| Formula | Space group | System | Functional | Computed bandgap [eV] | experiment |
|---|---|---|---|---|---|
| BaHg₂O₂ | C2/m, #12 | - | r2SCAN+rVV10 | 2.0 | - |
| Cu₄BrCl₃ | P4̄3m, #215 | - | PBE | 0.5 | - |
| zircon-type ScPO₄ | I4₁/amd, #141 | - | PBE | 4.6 | optical gap = 7.5 eV (powder, exciton peak in VUV luminescence excitation spectrum) |
| MgLi₂O₂ | P3̄m1, #164 | - | PBE+D4 | 5.0 | - |
| half-Heusler ZrIrSb | - | - | r2SCAN+rVV10 | 1.7 | optical gap = 1.9 eV (diffuse reflectance) |
| AcBiTe | P4/nmm, #129 | - | optB86b-vdW | 0.0 | - |
| RaCd2P2 | I4/mmm | - | DD-RSH-CAM with spin-orbit coupling | 0.9 | - |
| IrO₂F₂ | P2₁/c, #14 | - | r²SCAN | 0.0 | - |
| W2AlN | P63/mmc | - | PBE | 0.0 | - |
| ZB GaAs | - | - | GW (G0W0@PBE) | 1.0 | band gap = 1.4 eV (cubic, 298 K) |
| β-BiAsO₄ | - | - | HSE06 | 4.4 | - |
| CdSe | P6₃/mmc, #194 | - | rSCAN | 0.5 | CdSe (P63mc): band gap = 1.75 eV (298 K) |
| TlCd | P4/mmm | - | AM05 | 0.0 | - |
| LaCuSi | P63/mmc | - | PBEsol | 0.0 | - |
| PtPdZn₂ (110) surface | Pmmm, #47 | t_film = 8.7 Å | PBEsol | 0.0 | - |
| Ti₂Rh₂SnSb | I4̄2d, #122 | - | PBEsol | 0.0 | - |